DFT results

ScFe(105) surface in I4/mcm
functional: DFT (PBEsol)
surface energy: 1.6 J m⁻²

C₂H₄NaO₆P in P2/c
functional: r2SCAN+rVV10
EFG Vzz (P): 4.58 ×10²¹ V/m²
electric field gradient asymmetry η at the phosphorus nucleus: 0.99

CaAl2S4 in R-3m, +3% shear strain between [1-100] and [0001]
functional: PBEsol+D3(BJ)
lowest optical phonon frequency at Γ (imaginary shown as negative): 41.82 1/cm

1:2 ordered perovskite Ba₃MgNb₂O₉, at 300 kelvin
functional: DFT (r2SCAN)
median heat-carrier MFP: 34 nm
median phonon group velocity (heat-carrying modes): 3.0 km/s
median phonon lifetime (heat-carrying modes): 9.9 ps

BaSrMoWO₈ in I-4m2
functional: LDA+U
cell volume per atom: 17 Å^3/atom

c-Si, Pt_{Si}–Cᵢ pair
functional: DFT (r2SCAN)
remark: Pt_Si–C_i can rearrange into a lower defect; at or just beyond a band edge in HSE06
(2−/−) charge transition level above the VBM: 0.75 eV

RbVO₂(IO₃)₂ in P-1
functional: DFT (r2SCAN)
maximum phonon wavenumber: 983 1/cm
highest zone-center longitudinal optical phonon frequency: 983 1/cm
first moment of the normalized phonon density of states: 348 1/cm
Debye temperature ΘD based on the mean phonon frequency ⟨ω⟩: 668 K
largest gap in the vibrational density of states (VDOS): 86 1/cm
ZPVE: 64.8 meV atom⁻¹

ordered MgSe₀.₈S₀.₂(010) surface in Immm, top layer Mg₅Se₄S, then Mg₅Se₄S
functional: DFT (r2SCAN)
surface energy: 0.4 J m⁻²

Ca₂ZrO₄ in Pbam
functional: r2SCAN shifted to the HSE06 gap
long-wavelength refractive index: 1.91
high-frequency relative permittivity: 3.66
RI at 589 nm: 1.94
static electronic birefringence: 0.042
birefringence Δn at 589 nm: 0.046
Abbe's number: 43

BiScSe₃ in Pnma
functional: r2SCANh
total magnetic moment per atom: 0.0 μB/atom

AuGe₂S₂ in C2/m
functional: HSE06+SOC
intrinsic conductivity per relaxation time σ/τ at 300 K along the least conductive axis: 12 ×10¹⁸ per Ω m s
intrinsic conductivity per relaxation time σ/τ at 600 K along the least conductive axis: 10 ×10¹⁸ per Ω m s
intrinsic conductivity per relaxation time σ/τ at 900 K along the least conductive axis: 9.7 ×10¹⁸ per Ω m s

Tl₄Sc₃NpTe₈ in R-3m
functional: r2SCAN+rVV10 shifted to the HSE06 gap
refractive index at 589 nm (E ⊥ c): 3.46
refractive index along the c axis at 589 nm: 4.02

TaSSe, 2D slab, uniaxial strain εxx = +3%, x ∥ shortest lattice vector
functional: DFT (PBEsol)
density of states N(E) averaged over approximately EF ± 0.2 eV: 0.795 states/eV per atom
strain energy: 7.865 meV atom⁻¹
in-plane uniaxial stress (+ tensile, − compressive): 2.671 N/m

hexagonal YSi₂(11-20)/AlAs(110) junction
functional: r2SCAN+rVV10
shortest film–substrate distance: 2.48 Å
interfacial dipole shift: -0.736 eV

RbIn(SeO₃)₂ in Pnma
functional: DFT (r2SCAN)
effective hole mass parallel to a: 3.8 m_e
effective hole mass along the crystallographic c axis: 5.0 m_e
hole eff. mass (b direction): 14 m_e

ZnMnF₄ in P2₁/c
functional: r2SCAN+U
largest atom-resolved magnetic moment: 4.28 μB
saturation magnetic polarisation Js: 0.00 T
FM stabilisation energy against the most favourable competing order: -7 meV per magnetic atom

Ag₁₄Co₁₇Mn₄O₄₂ in P3
functional: r2SCAN+U+rVV10
interlayer sliding barrier: 0.85 meV Å⁻²

Mg2RuAl in P4mm
functional: DFT (r2SCAN)
EFG Vzz (Ru): 6.20 ×10²¹ V/m²
electric field gradient asymmetry η at the ruthenium nucleus: 0.00
Ru quadrupolar coupling constant CQ (absolute value): 69.0 MHz
highest NQR transition frequency for Ru: 20.7 MHz
EFG Vzz (Al): 1.97 ×10²¹ V/m²
electric field gradient asymmetry η at the aluminum nucleus: 0.00

Sr2Pt4As3 in I-4m2
functional: DFT (r2SCAN)
Re(ε) at 633 nm: 0.42
imaginary part of the dielectric constant at a wavelength of 633 nm: 16

ScVO₄ in P2/c, at 300 kelvin
functional: DFT (r2SCAN)
grain-interior phonon thermal conductivity parallel to a at 100 nm grain size: 3.2 W/mK
single-grain lattice thermal conductivity κl (b axis, 100 nm grain): 1.9 W/mK
intragranular κ_lat along the c axis (grain size 100 nm): 3.8 W/mK

ScNiSn in Pnma
functional: DFT (r2SCAN)
one-dimensional rms displacement of Sc atoms at 298 K: 0.093 Å
one-dimensional rms displacement of Ni atoms at 298 K: 0.097 Å
one-dimensional rms displacement of Sn atoms at 298 K: 0.086 Å

Li₁₀Fe₆V(PO₄)₈ in P1
functional: r2SCAN+U
ΔEf: -2.4 eV/atom

TiZn in Pmma
functional: DFT (r2SCAN)
remark: metallic, and in good metals electrons carry most of the heat
B/G ratio: 2.21
longitudinal sound velocity: 5.46 km/s
speed of sound (transverse waves): 2.90 km/s
average sound velocity: 3.24 km/s
Debye temperature θD: 387 K
κ_min: 1.0 W/mK

DyYN₂ in P4/mmm
functional: DFT (r2SCAN)
effective mass of conduction electrons within the a–b plane: 0.20 m_e
electron effective mass along c: 0.21 m_e

BaCaAgZn in Amm2
functional: DFT (r2SCAN)
D(EF): 0.71 per eV per atom

zinc-blende ZnTe
functional: r2SCAN+rVV10
cell volume per atom: 28 Å^3/atom
experiment: volume = 28.22 Å³/atom (diffraction)

YSeCl in Pmmn
functional: r2SCAN+rVV10 shifted to the HSE06 gap
long-wavelength refractive index: 2.17
high-frequency relative permittivity: 4.70
RI at 589 nm: 2.28
static electronic birefringence: 0.236
birefringence Δn at 589 nm: 0.311
Abbe's number: 14

SrCaAg₂Bi₂ in P-3m1
functional: hybrid DFT (HSE06)
computed band gap in the presence of spin-orbit coupling: 0.00 eV

Li₂TiF₆ in P4₂/mnm
functional: Boltzmann equation in r2SCAN
fractional contribution of intermode tunnelling to κph at T = 300 K from the phonon Boltzmann equation in r2SCAN: 21.06 %
highest-to-lowest directional ratio of lattice thermal conductivity κl at 300 K obtained by solving the BTE with r2SCAN force constants: 1.42
smallest eigenvalue of the κL tensor at 300 K (r2SCAN-BTE): 2.16 W/mK
⟨Γ/ω⟩ (phonon BTE, r2SCAN, 300 K): 6.50 %
Tr(κL)/3 at 300 K from DFT (r2SCAN) and the Boltzmann transport equation: 2.77 W/mK
r²SCAN κl,avg at T = 300 K and grain size d = 20 nm: 2.12 W/mK

Na₃SbO₄ in I-43m
functional: DFT (PBEsol)
lowest optical phonon frequency at Γ (imaginary shown as negative): -57.21 1/cm
average electronic part of the relative permittivity: 3.303
zero-frequency electronic refractive index (directional average): 1.817
birefringence (ne − no): 0.000

Mg₇Zr in P-6m2
functional: DFT (r2SCAN)
unscreened plasma frequency: 4.08 eV
r.m.s. Fermi speed: 5.03 ×10⁵ m/s
resistivity–mean free path product (ρλ): 16.4 ×10⁻¹⁶ Ω m²
minimum plasma frequency: 3.91 eV
ħω_p (max): 4.16 eV
resistivity × MFP along the best axis: 16.2 ×10⁻¹⁶ Ω m²

V₂CuGa in Pmmm
functional: DFT (PBEsol)
VRH Poisson's ratio: 0.336
longitudinal sound velocity vl (polycrystalline): 5.889 km/s
polycrystalline shear wave velocity: 2.929 km/s
θD from the mean sound velocity: 418.9 K